DFT results

C54 RuAl2; optB88-vdW (remark: doubtful: the gap is so narrow that the bands may be crossed or inverted); calculated energy band gap 0.08 eV [experiment: band gap 0.3 eV (polycrystal, 95% dense, Arrhenius fit of resistivity above 500 K)]
K2Mn3CuP3 [Ama2]; r2SCAN; calculated energy band gap 0.52 eV